According to PET-OMat-S (machine-learned potential), BaAu2Sn2 [P21/m, #11] (remark: without LO-TO splitting) has a highest zone-center phonon frequency of 138 cm-1.

At the hybrid DFT (HSE06) level, TaTiNb4Si4 [P4/m, #83] (+0.5% biaxial strain in the (001) plane) (remark: without LO-TO splitting) shows a highest zone-center phonon frequency of 486 cm-1.

At the HSE06+D3(BJ) level, Ga2SeS [P3m1, #156] (+1.5% uniaxial strain along [1-100], other dimensions held) (remark: without LO-TO splitting) shows a highest zone-center phonon frequency of 348 cm-1. Experiment gives unstrained GaSe0.5S0.5 (alloy, layered hexagonal, P63/mmc) a highest zone-centre phonon of 340 cm⁻¹ (Raman spectroscopy).

At the DFT (r2SCAN) level, Cr4SnS8 [F-43m] (remark: without LO-TO splitting) shows a highest zone-center phonon frequency of 380 cm-1.

According to hybrid DFT (HSE06), PtPdSi4 [P4/mmm, #123] (at 5 GPa) (remark: without LO-TO splitting) has a highest zone-center phonon frequency of 429 cm-1.

At the DFT (r2SCAN) level, CoCN2 [P63/mmc, #194] (-3% biaxial strain in the (0001) plane, other dimensions held) (remark: without LO-TO splitting) shows a highest zone-center phonon frequency of 2026 cm-1.

At the DFT (PBEsol) level, K2CuBi [Cmcm, #63] (remark: without LO-TO splitting) shows a highest zone-center phonon frequency of 220 cm-1.

At the CHGNet 0.3.0 (machine-learned potential) level, NbAgCo3Ni [R3m] (+1.5% biaxial strain in the (0001) plane) (remark: without LO-TO splitting) shows a highest zone-center phonon frequency of 286 cm-1.

According to PET-OMat-S (machine-learned potential), HfFe5 [F-43m, #216] (+2.4% uniaxial strain along [110]) (remark: without LO-TO splitting) has a highest zone-center phonon frequency of 383 cm-1.

According to DFT (r2SCAN), KRhF6 [R-3, #148] (at 20 GPa) (remark: without LO-TO splitting) has a highest zone-center phonon frequency of 691 cm-1.

At the DFT (r2SCAN) level, AuCuIn2Se4 [I-4, #82] (remark: without LO-TO splitting) shows a highest zone-center phonon frequency of 211 cm-1.

At the MACE-MPA-0 (machine-learned potential) level, W2CuPt [Pmmm, #47] (remark: without LO-TO splitting) shows a highest zone-center phonon frequency of 199 cm-1.